We ran a dielectric-dependent hybrid + spin-orbit coupling on the LaSc$_x$In$_{1-x}$O$_3$ (x = 0.25)–La$_x$Bi$_{1-x}$InO$_3$ (x = 0.5) heterointerface, pseudomorphic on La$_{0.5}$Bi$_{0.5}$InO$_3$(001) and found that its hole barrier from the first layer into the second is -0.469 eV, its theoretical first layer's gap is 5.431 eV and its theoretical second layer's gap is 3.988 eV. When SrMg$_6$Sn$_6$ [Immm, no. 71] is calculated with DFT-r2SCAN, the mean Bader basin volume (Sr) is 20.1 Å³, the mean Bader basin volume (Mg) is 7.6 Å³ and the mean Bader basin volume (Sn) is 43.6 Å³. We ran DFT-r2SCAN on wolframite-type indium niobate and found that its vibrational free energy (50 K) is 68 meV/atom, its vibrational free energy (100 K) is 67 meV/atom, its vibrational free energy (200 K) is 58 meV/atom, its vibrational free energy (298 K) is 42 meV/atom, its vibrational free energy (600 K) is -42 meV/atom and its vibrational free energy (1000 K) is -209 meV/atom. When CsPtGa [Cmme] is calculated with r2SCAN+rVV10, the net spin moment (with spin-orbit coupling) is 0.18 μB per formula unit. When RuHBrCl$_6$ [C2, no. 5] is calculated with r2SCAN+rVV10, the hole mass (along c) is 2.8 m_e, the hole mass (normal to the bc plane) is 40 m_e and the hole mass (along b) is 42 m_e. We ran DFT-HSE06 on Ag$_3$BiS$_3$ [R3c, no. 161] and found that its theoretical least direct gap is 2.19 eV, its theoretical band gap with spin-orbit coupling is 1.28 eV and its theoretical least direct gap with spin-orbit coupling is 1.70 eV. When RbGaSn$_2$F$_8$ [P-1, no. 2] is calculated with r2SCAN+rVV10, the electron mass (at 16° from the normal to the ac plane) is 0.43 m_e, the electron mass (at 17° from a) is 0.69 m_e and the electron mass (at 19° from the normal to the ab plane) is 0.99 m_e. When TlMo(AsO4)2 [P-1] is calculated with r2SCAN+U, the theoretical least direct gap is 1.31 eV and the theoretical band gap with spin-orbit coupling is 1.23 eV. When SrCoGe3 [I4mm] is calculated with DFT-r2SCAN, the elastic constant (C11) is 144 GPa, the elastic constant (C12) is 54.9 GPa, the elastic constant (C13) is 57.4 GPa, the elastic constant (C33) is 160 GPa, the elastic constant (C44) is 40.4 GPa and the elastic constant (C66) is 52.9 GPa. We ran DFT-r2SCAN on a (11-20) film of CuFeSb (about 8 Å thick, with Au for the outermost Cu) and found that its work function is 4.63 eV. We ran r2SCAN+rVV10 on PuHCl [R-3m, no. 166] and found that its distance to the next valence band of its spin is 0.41 eV. We ran r2SCAN+rVV10 on Ba2LaRuO6 [P-1] (remark: not the ground state) and found that its largest spin moment on one atom is 1.819 μB. Experimentally, it has an ordered moment of 1.96 μB (powder, for Ru, neutron diffraction). We ran r2SCAN+rVV10 shifted to the HSE06 gap on RbTlSiTe$_2$S [C2/m, no. 12] and found that its theoretical onset above band gap is 0.15 eV, its onset of direct absorption at 10 per μm is 2.90 eV, its direct absorption at 589 nm is 0.00 per μm and its efficiency of an ideal solar cell 0.5 μm thick by direct absorption is 13.8 %. We ran DFT-r2SCAN on AgGa$_7$Al$_3$ [P3m1, no. 156] and found that its permittivity at 633 nm (ε1) is -38 and its permittivity at 633 nm (ε2) is 33. When the (10-10) surface of CaLa2Ag6 [P6/mmm] (21.4 Å film) is calculated with DFT-PBEsol, the work function is 3.48 eV. When Al2B3N5 [I-4m2] is calculated with DFT-PBEsol, the lowest optical phonon at the zone centre (negative if imaginary) is 206.0 cm⁻¹, the mean electronic relative permittivity is 4.813, the long-wavelength refractive index (mean over directions) is 2.194 and the birefringence (extraordinary less ordinary index) is -0.015.